wolframite-type scandium orthotantalate in P2/c, point defect N_{O}, 4g (0.28, 0.39, 0.06), in the defect's most favourable growth limit
functional: r²SCAN with HSE06 band edges
formation energy with Fermi level at valence band top (charge +3): -2.63 eV
formation energy with Fermi level at valence band top (charge +2): -0.66 eV
formation energy with Fermi level at valence band top (charge 0): 2.40 eV
formation energy with Fermi level at valence band top (charge -1): 4.55 eV

BaPd2Pt in R-3m
functional: r2SCAN
resistivity times mean free path along worst axis: 41.7 ×10⁻¹⁶ Ω m²

CsNb4Br11 in Pmma, point defect F_{Br}, defect at 2f (0.25, 0.5, 0.58), synthesis conditions under which it forms most readily
functional: r²SCAN+rVV10 with HSE06 band edges
formation energy with Fermi level in mid gap: 0.67 eV

Sc2AgGa in P4/mmm
functional: PET-OMAD-S (machine-learned potential)
remark: without LO-TO splitting
highest zone-center phonon: 231 cm⁻¹

C6H6I2N2O in P-1
functional: r²SCAN+rVV10
mean Bader charge (C): 0.44 e
mean Bader charge (H): 0.23 e
mean Bader charge (O): -1.24 e
mean Bader charge (N): -1.32 e
mean Bader charge (I): -0.06 e

FeTiTe in F-43m
functional: HSE06
computed least direct gap: 2.64 eV
computed band gap with spin-orbit coupling: 2.02 eV

2H-WSe2 in P63/mmc
functional: the single-layer tool (HSE06, on r²SCAN+D4's structure)
band gap of a free layer in HSE06: 2.02 eV

Rb3BiCd2O6 in C2/m
functional: r²SCAN shifted to the HSE06 gap
computed onset above band gap: 0.60 eV
onset of direct absorption at 10 per μm: 3.62 eV
direct absorption at 589 nm: 0.00 per μm
efficiency of an ideal solar cell 0.5 μm thick by direct absorption: 4.5 %

Sc2Hf3N4 in P-3m1
functional: r2SCAN
density: 9.84 g/cm³
energy above competing phases: 11 meV/atom
cohesive energy: 7.03 eV/atom
states at Fermi level: 0.34 per eV per atom

type-I clathrate Sr4Si23
functional: r2SCAN
elastic constant (C11): 149 GPa
elastic constant (C12): 53.2 GPa
elastic constant (C44): 48.9 GPa

KAu3Sn3 in Pmmn
functional: r2SCAN
volume: 24.3 Å³ per atom
experiment: volume = 23.64 Å³/atom (293 K, diffraction)

Pd2AgGa8 in C2/m
functional: r2SCAN
colour CIELAB (L*): 88
colour CIELAB (a*): 0.00
colour CIELAB (b*): 0.00
colour CIELAB (C*): 1

Zr5Ga2C3 in C2/m, Hf substituting for Zr (site 1 of 3), 1 in 15
functional: SG4
density of states within about 0.4 eV of the Fermi level: 0.335 states/eV per atom

CsMg4P3 in P4/mmm
functional: r2SCAN
bulk modulus: 33 GPa

thortveitite (Sc2Si2O7) in C2/m, -2.4% biaxial strain in the (001) plane
functional: r2SCAN
energy relative to the unstrained cell: 10.77 meV/atom
mean in-plane stress, positive in tension: -6.362 GPa

HfNi4Zn8 in I4/mmm
functional: r2SCAN
permittivity at 633 nm (ε1): -2.2
permittivity at 633 nm (ε2): 18

P-4m2 AlGaAs2(100) [zincblende (110)] on C2/c ZrMo2O8(001)
functional: r²SCAN+rVV10
work of separation: 0.88 J/m²
shortest distance across: 1.80 Å
interface dipole: 0.15 eV

Zr2Ti2Fe2As3 in Amm2
functional: PBEsol
bulk modulus: 178 GPa

FeGa4Al(110) slab in I4/mcm, outermost layer 2 Ga, subsurface Ga
functional: r2SCAN
work function: 4.50 eV

Sr2.238Ca0.762SnO in Pm-3m, random alloy
functional: r²SCAN+rVV10
mixing energy: 14.6 meV/atom
interaction parameter: 0.129 eV per shared site
density: 4.67 g/cm³
volume above Vegard's law: 0.4 %

Sr3AsN in Pm-3m, (210) surface
functional: r2SCAN
remark: may be polar
surface energy: 0.81 J/m²

HfNbSnB in P-3m1
functional: r2SCAN
field gradient Vzz (Hf): 13.3 ×10²¹ V/m²
field gradient's asymmetry (Hf): 0.00
quadrupole coupling size (Hf): 1082 MHz
highest NQR line (Hf): 232 MHz
field gradient Vzz (Nb): 0.71 ×10²¹ V/m²
field gradient's asymmetry (Nb): 0.00

Bi2SiTe4 in R-3m
functional: r²SCAN+rVV10
volume: 31.8 Å³ per atom

KTlPdBr4 in Pmmm
functional: HSE06
computed band gap: 2.01 eV

Pb3MgSeTe3 in Amm2
functional: r2SCAN
hole mass (harmonic mean over directions): 0.146 m_e

YNiCu11 in C2/m
functional: r2SCAN
colour CIELAB (L*): 84
colour CIELAB (a*): 0.00
colour CIELAB (b*): 5
colour CIELAB (C*): 5

ordered Mg0.25Zn0.75Se in I-42m, point defect Se_{i}, growth conditions most conducive to defect formation
functional: r²SCAN with HSE06 band edges
formation energy with Fermi level at valence band top (charge +2): 1.29 eV
formation energy with Fermi level at valence band top (charge +1): 1.49 eV
formation energy with Fermi level at valence band top (charge 0): 1.88 eV
formation energy with Fermi level at valence band top (charge -1): 5.02 eV
formation energy with Fermi level at valence band top (charge -2): 7.68 eV

Ni2Pd3Pt in C2/m
functional: r2SCAN
bulk modulus: 189 GPa

LaInO3 in Imma
functional: r2SCAN
electron mass (along a): 0.37 m_e
electron mass (along b): 0.45 m_e
electron mass (along c): 0.62 m_e

LiSi2B in P42/nmc, at 600 K
functional: r2SCAN
median free path (heat carriers): 23 nm
median speed (heat carriers): 5.4 km/s
median lifetime (heat carriers): 3.8 ps

B19 TiAu martensite, (001) plane strained biaxially by +1%
functional: EAM (force field)
lowest optical phonon at the zone centre (negative if imaginary): 50.65 cm⁻¹

PoSe2 in P-3m1, temperature: 600, bands: hse06, carriers: electrons, doping: 19
functional: strained cells' stresses (r²SCAN+rVV10)
longitudinal modulus, as AMSET was given it: 53 GPa